Experimental results

composition, source, unit cell volume [Å³]
"BaSn3Au (I4mm, Z = 2, 293 K, diffraction)", lab-measured, 277.5